Li2CdBr4 (P-42m) by PBEsol+U+D3(BJ)-ATM → bulk modulus 18 GPa
ScSn (Cmcm) by r²SCAN → bulk modulus 76 GPa
TiOF (P4/mmm) by r²SCAN → bulk modulus 202 GPa
Y3Ni2In4 (P-6) by r²SCAN → bulk modulus 82 GPa
KSc$_2$Zr$_2$C$_3$Cl$_2$ (R$\bar{3}$m, no. 166) by r2SCAN+rVV10 → bulk modulus 106 GPa
AuSbTe$_2$ (R$\bar{3}$m, no. 166) by r2SCAN+rVV10 → bulk modulus 72 GPa
Ca$_2$Au$_2$SbP (P3m1, no. 156) by r²SCAN → bulk modulus 63 GPa
Y$_4$In$_3$ (R$\bar{3}$, no. 148) by r²SCAN → bulk modulus 59 GPa
Sc2VPO8 (I-4m2), 1 + 1 superlattice by CHGNet 0.3.0 (machine-learned potential) → bulk modulus 159 GPa
layered LiCoO2 (R-3m) by r²SCAN → bulk modulus 164 GPa [lab value: bulk modulus 149.2 GPa]
Ba$_4$Ru$_3$O$_{10}$ (I4/mmm, no. 139) by r²SCAN → bulk modulus 145 GPa [lab value: Ba4Ru3O10 (Cmce): bulk modulus 113.3 GPa (X-ray diffraction to 5.4 GPa)]
RhPt$_3$Zn$_4$ (P4/mmm, no. 123) by r²SCAN → bulk modulus 198 GPa
Hf$_3$Zr$_2$Mn (Cmmm, no. 65) by r²SCAN → bulk modulus 115 GPa
HfZrMoIr (F-43m) by BEEF-vdW → bulk modulus 182 GPa
Tl$_4$VF$_7$ (C2/m, no. 12) by r2SCAN+U → bulk modulus 28 GPa
LaScMgZn (P4mm, no. 99) by r²SCAN → bulk modulus 48 GPa
V$_2$MoTiN$_4$ (P$\bar{6}$m2, no. 187) by r²SCAN → bulk modulus 329 GPa
RuRh2Pt2 (Immm) by r²SCAN → bulk modulus 289 GPa
DyGa$_3$ (Pm$\bar{3}$m, no. 221) by r²SCAN → bulk modulus 75 GPa
MnV$_5$Cr$_2$ (I4/mmm, no. 139), lattice fixed to that of TiV$_5$Cr$_2$ by r²SCAN (remark: doubtful) → bulk modulus 90 GPa
Ru$_2$Sb$_2$O$_7$ (Fd$\bar{3}$m, no. 227) by r²SCAN → bulk modulus 181 GPa
Ag2ScAlTe4 (I-4) by r2SCAN+rVV10 → bulk modulus 47 GPa
La$_3$Mg$_3$Ir$_2$Pd (P$\bar{6}$2m, no. 189) by r²SCAN → bulk modulus 77 GPa
Ti$_2$Co$_3$Ga (P$\bar{3}$m1, no. 164) by r²SCAN → bulk modulus 178 GPa
CsSc(SeO$_3$)$_2$ (Pnma, no. 62) by r2SCAN+rVV10 → bulk modulus 36 GPa
α-SrCr$_2$O$_4$ by r2SCAN+U → bulk modulus 135 GPa
Mg38HgS39 (P4) by r²SCAN → bulk modulus 74 GPa
CuCd$_3$O$_4$ (Pm, no. 6) by r2SCAN+U → bulk modulus 88 GPa
BaIn$_2$Sb$_2$ (R$\bar{3}$m, no. 166) by r2SCAN+rVV10 → bulk modulus 40 GPa
elemental bismuth-I by LDA, Reuss's bound, as under hydrostatic pressure → bulk modulus 42 GPa [lab value: bulk modulus 31.5 GPa (300 K)]
Y2AgIn (P4/mmm) by r²SCAN → bulk modulus 67 GPa
Y$_7$Al (Fm$\bar{3}$m, no. 225) by r²SCAN → bulk modulus 42 GPa